Computed values

V₂ZnO₄ (I4₁/a), at a temperature of 300 K by r²SCAN+U -> 100 × F_cubic/F_harmonic at classical thermal displacements 17, percentage contribution of four-phonon processes to the scattering of heat-carrying phonons 4, percent of lattice heat conduction due to interband phonon tunneling 1
TiCaN₂ (P4/nmm), at the lattice parameters of CaHfN₂ by WC -> calculated minimum direct band gap 0.869 eV
AlCoGd₃S₇ (P6₃) by r²SCAN -> rate of change of the band gap with pressure -49.7 meV/GPa, calculated derivative of the band gap with respect to ln V 3.24 eV, calculated hydrostatic deformation potential of the lowest direct gap (dE/d ln V) 1.97 eV, fractional change in magnetic moment per fractional change in volume 0.01, bulk modulus of elasticity 65.1 GPa
ZnSrAsF (P4/nmm), Zn-on-Sr antisite (ZnSr), at the defect's most favorable μ limit by r²SCAN with HSE06 band edges -> formation energy (EF = Eg/2) 2.37 eV
AgIrBr2F4 (P-1) by r²SCAN -> magnitude of the Ir spin magnetic moment with spin-orbit coupling 0.58 μB
Ir2Ga9 (P21/c) by r²SCAN -> average volume per atom 16.4 A^3/atom; vs experiment: Ir2Ga9 (Pc): volume = 16.48 Å³/atom (diffraction)
ZrPdAuZn (F-43m) by r²SCAN -> Zn 3d orbital occupancy per atom 10, normalized first moment of the occupied Zn 3d projected density of states about EF -7.43 eV
InPd₂Zr₂Sb (I4̄2d), holes by r²SCAN+SOC (remark: The undoped crystal's own electrons and holes change the coefficient by 10 μV/K or more up to 10¹⁹ per cm³ at 600 K and up to 10²⁰ at 900 K, and the second set's often at heavier doping and lower temperature too. Those values, of which some even have their sign reversed, hang on the gap, and on giving electrons and holes the same relaxation time. HSE06 gives these bands a gap of 0.63 eV) -> thermopower at 900 K for a doping level of 1e+18 cm⁻³ -145 μV/K, thermopower at 900 K for a doping level of 1e+19 cm⁻³ -14 μV/K, thermopower at 900 K for a doping level of 1e+20 cm⁻³ 329 μV/K, thermopower at 900 K for a doping level of 1e+21 cm⁻³ 178 μV/K